Na2Ba6Si46 (type I clathrate, Pm-3n, Z = 1, powder, X-ray Rietveld refinement) | measured | volume of the conventional unit cell 1080 Å³, or 20.00 Å³ per atom
Ca2SiB2O7 (P-421m, 24 atoms per cell, diffraction) | measured | volume of the conventional unit cell 244.6 Å³, or 10.19 Å³ per atom
CuH8C5NClO2F2 (Pnma, Z = 4, 296 K, diffraction) | measured | volume of the conventional unit cell 865.7 Å³, or 10.82 Å³ per atom
K2Si3SnO9 (P63/m, 30 atoms per cell, diffraction) | measured | volume of the conventional unit cell 412.4 Å³, or 13.75 Å³ per atom
PuP (NaCl type, Fm-3m, Z = 4) | measured | volume of the conventional unit cell 181.4 Å³, or 22.68 Å³ per atom
Fe3BO6 (Pnma, 40 atoms per cell, diffraction) | measured | volume of the conventional unit cell 384.1 Å³, or 9.60 Å³ per atom
NaAs3H2O9 (P-1, 30 atoms per cell, diffraction) | measured | volume of the conventional unit cell 346.9 Å³, or 11.56 Å³ per atom
USi2Ru2 (I4/mmm, 10 atoms per cell, diffraction) | measured | volume of the conventional unit cell 164 Å³, or 16.40 Å³ per atom
Mg41Nd5 (βe, tetragonal, I4/m, 92 atoms per cell) | measured | volume of the conventional unit cell 2247 Å³, or 24.43 Å³ per atom
Be5Pd (C15b, F-43m, Z = 4, disordered) | measured | volume of the conventional unit cell 214.1 Å³, or 8.92 Å³ per atom
YbOI (PbFCl type, P4/nmm, 6 atoms per cell) | measured | volume of the conventional unit cell 138 Å³, or 23.01 Å³ per atom